{"formula": "rhombohedral AlGaB2N3Sb", "sg": "R3m, no. 160", "case": "1 + 1 superlattice", "xc": "r2SCAN+rVV10", "energy of formation [eV per atom]": -0.4}
{"formula": "AuAsOS", "sg": "P21", "case": "Se on As's site, site 2a at 0.45 0.39 0.7, in the growth that favours it most", "xc": "r2SCAN with HSE06 band edges", "formation energy with Fermi level in mid gap [eV]": 1.54}
{"formula": "Hg6MgS2Se5", "sg": "R3m", "xc": "vdW-DF-cx", "volume [Å³ per atom]": 28}
{"formula": "cubic Ti4Rh7Ge6", "sg": "Im-3m, no. 229", "xc": "DFT (r2SCAN)", "interband ε2 (0.5 eV)": 7.2, "interband ε2 (0.75 eV)": 29, "interband ε2 (1 eV)": 32, "interband ε2 (1.25 eV)": 29, "interband ε2 (1.5 eV)": 39, "interband ε2 (2 eV)": 26}
{"formula": "tetragonal KCu4S3", "sg": "P4/mmm, no. 123", "xc": "DFT (r2SCAN)", "quadrupole coupling size (Cu) [MHz]": 21.0, "highest NQR line (Cu) [MHz]": 10.6}
{"formula": "orthorhombic VMo2Si6", "sg": "C222, no. 21", "xc": "DFT (r2SCAN)", "hydrostatic bulk modulus [GPa]": 205}
{"formula": "LaYMn2Si2C", "sg": "Cm", "xc": "DFT (r2SCAN)", "magnetisation [T]": 0.002, "spin polarisation at Fermi level [%]": -3}
{"formula": "Ni7Sn8", "sg": "P2/m", "xc": "DFT (r2SCAN)", "net moment [μB per atom]": 0.0}
{"formula": "triclinic C12H10CuIN4", "sg": "P-1, no. 2", "xc": "r2SCAN+rVV10", "energy of formation [eV per atom]": 0.0}
{"formula": "rhombohedral ordered HgSe0.5Te0.5", "sg": "R3m, no. 160", "case": "+4.5% biaxial strain in the (11-20) plane", "xc": "PET-OMat-S (machine-learned potential)", "energy relative to the unstrained cell [meV/atom]": 25.64, "mean in-plane stress, positive in tension [GPa]": 2.512}
{"formula": "rhombohedral TmCu3S3", "sg": "R-3, no. 148", "xc": "hybrid DFT (HSE06)", "remark": "4f levels left out", "calculated least direct gap [eV]": 2.54}
{"formula": "tetragonal Sr2CrZrO6", "sg": "I4/m, no. 87", "xc": "r2SCAN+U", "largest spin moment within a sphere [μB]": 1.66}
{"formula": "orthorhombic La2YNi", "sg": "Cmcm, no. 63", "xc": "DFT (r2SCAN)", "electrons per atom (filled shells, Ni 3d)": 8.8, "band centre from the Fermi level (filled shells, Ni 3d) [eV]": -1.96}
{"formula": "orthorhombic Tb2Tl", "sg": "Pmmn, no. 59", "xc": "DFT (r2SCAN)", "interband ε2 (3 eV)": 11, "interband ε2 (5 eV)": 7.0}
{"formula": "spinel magnesium indium selenide", "xc": "PET-OMat-S (machine-learned potential)", "energy of formation [eV per atom]": -0.7}
{"formula": "monoclinic digallium trisulfide", "experiment": "band gap = 3.05 eV (monoclinic, single crystal, 300 K, thermoreflectance)", "xc": "hybrid DFT (HSE06)", "calculated least direct gap [eV]": 2.95}
{"formula": "orthorhombic CaSbNO2", "sg": "Ima2, no. 46", "xc": "DFT (PBEsol)", "lowest optical phonon at the zone centre (negative if imaginary) [cm⁻¹]": -167.5}
{"formula": "Ca2MgRh4P3", "sg": "P-4m2", "xc": "DFT (r2SCAN)", "absorption of a small sphere in water (400 to 700 nm) [μm²/μm³]": 20, "absorption of a small sphere in water (700 to 1350 nm) [μm²/μm³]": 5.4}
{"formula": "rhombohedral KSn2(AsO4)3", "sg": "R-3c, no. 167", "xc": "DFT (r2SCAN)", "electron mass (in the ab plane) [m_e]": 0.34, "electron mass (along c) [m_e]": 0.37}
{"formula": "I4/m Nb5Se4(110) deposited on R3m Sb2TeSe2(0001)", "xc": "r2SCAN+rVV10 with HSE06 band edges", "remark": "this method failed a lab check: a barrier's change between two metals on one substrate", "hole barrier [eV]": 0.668}
{"formula": "C6H16N2O6", "sg": "P21", "xc": "r2SCAN+rVV10", "distance to the next valence band [eV]": 0.00}
{"formula": "BaYAgSe3", "sg": "Cmcm", "case": "Ag on Ba's site, in the growth that favours it most", "xc": "r2SCAN+rVV10 with HSE06 band edges", "formation energy with Fermi level at valence band top (charge 0) [eV]": 1.47, "formation energy with Fermi level at valence band top (charge -1) [eV]": 1.50}
{"formula": "MgxZn1−xO (x = 0.1875)/CdxZn1−xO (x = 0.0625) heterojunction, strained to Cd0.0625Zn0.9375O (0001)", "xc": "HSE06+SOC", "remark": "this method failed a lab check: barrier for holes", "hole barrier from the first layer into the second [eV]": -0.176}
{"formula": "monoclinic Rb2YScTe4", "sg": "P2/m, no. 10", "case": "vacant yttrium site (Va_Y)", "xc": "r2SCAN+rVV10 with HSE06 band edges", "remark": "further charges may be stable", "transition level above valence band (+1/-2) [eV]": 0.67, "transition level below conduction band (+1/-2) [eV]": 1.10, "transition level above valence band (-2/-3) [eV]": 1.02, "transition level below conduction band (-2/-3) [eV]": 0.74}